Calculated properties

[r²SCAN] orthorhombic MnP (Pnma): convex hull distance ΔE_hull = 0.0 meV atom⁻¹, cohesive energy of the solid = 3.87 eV per atom, D(EF) = 0.47 per eV per atom, bare electronic specific heat coefficient γ = 2.22 mJ/(mol K²), D_calc = 5.78 g/cm^3; vs measured: Sommerfeld coefficient = 8.3 mJ/(mol K²) (roughly), density = 5.706 g/cm³ (X-ray)
[r²SCAN] Ga4Cu4Sc3 (Immm, orthorhombic): convex hull distance ΔE_hull = 38 meV atom⁻¹, cohesive energy of the solid = 4.01 eV per atom, D(EF) = 0.65 per eV per atom, bare electronic specific heat coefficient γ = 16.9 mJ/(mol K²), D_calc = 6.29 g/cm^3
[r²SCAN] AlPt6Ni2 (P4_2/mnm, tetragonal): convex hull distance ΔE_hull = 11 meV atom⁻¹, cohesive energy of the solid = 5.61 eV per atom, D(EF) = 0.64 per eV per atom, bare electronic specific heat coefficient γ = 13.68 mJ/(mol K²), D_calc = 17.27 g/cm^3, DFT+SOC formation energy = -0.372 eV per atom
[r²SCAN] Zr3TiSb2As2 (P3m1): convex hull distance ΔE_hull = 6 meV atom⁻¹, cohesive energy of the solid = 5.13 eV per atom, D(EF) = 0.32 per eV per atom, bare electronic specific heat coefficient γ = 6.00 mJ/(mol K²), D_calc = 6.88 g/cm^3, DFT+SOC formation energy = -1.061 eV per atom